compound; symmetry; system; functional; remark; result; lab value
BaGe₂O₅; Cmce, No. 64; potassium incorporated on the barium sublattice; HSE06; further charges may be stable; "(0/−) thermodynamic transition level above the valence band edge 0.70 eV; (0/−) thermodynamic transition level below the conduction band edge 3.21 eV"; -
coesite (SiO₂); -; -; r2SCAN; -; "Pugh's ratio B/G 1.69; speed of sound (longitudinal) 8.06 km/s; transverse elastic wave velocity v_t 4.64 km/s; mean sound velocity v_m 5.15 km/s; Debye temperature T_D 680 K; amorphous limit of the lattice thermal conductivity 1.9 W/mK"; longitudinal speed of sound 8.19 km/s (Voigt-Reuss-Hill average of measured elastic constants), transverse speed of sound 4.59 km/s (Voigt-Reuss-Hill average of measured elastic constants), mean speed of sound 5.042 km/s (measured elastic constants), Debye temperature 675 K (coesite, 298 K, from elastic constants)
HgSn3SbP; P21/m; (010) surface, 6.0 Å film; r2SCAN; -; N(E) within ~0.2 eV of E_F 0.227 states/eV per atom; -
iron copper germanide (Fe₂CuGe₂); Pmma, No. 51; -; r2SCAN+DMFT at 600 K with a fixed double counting, paramagnetic, with an assumed rate for phonons; with mostly assumed scattering; dc resistivity ρ at T = 600 K (DMFT) 78 uOhm cm; -
lanthanum scandium vanadium sulfide (La₂ScVS₆); P2₁/c, No. 14; 300 K; r2SCAN; -; "single-grain lattice thermal conductivity κ_l (a axis, 100 nm grain) 1.5 W/mK; κ_L along b in a single 100 nm grain 1.9 W/mK; lattice thermal conductivity along the c axis within a single 100 nm grain 2.1 W/mK"; -
intermetallic HoIrSn; P6̄2m, No. 189; -; r2SCAN; -; "imaginary part of the interband dielectric function at 0.5 eV 61; imaginary part of the interband dielectric function at 0.75 eV 25; imaginary part of the interband dielectric function at 1 eV 15; imaginary part of the interband dielectric function at 1.25 eV 16; imaginary part of the interband dielectric function at 1.5 eV 15; imaginary part of the interband dielectric function at 2 eV 13"; -
SrCu2Ga5; Immm; (011) surface, ending in Ga over Cu; r2SCAN; -; E_vac − E_F 4.55 eV; -
CaAg2La; Immm; -; PBEsol; -; volume 25.3 Å³/atom; -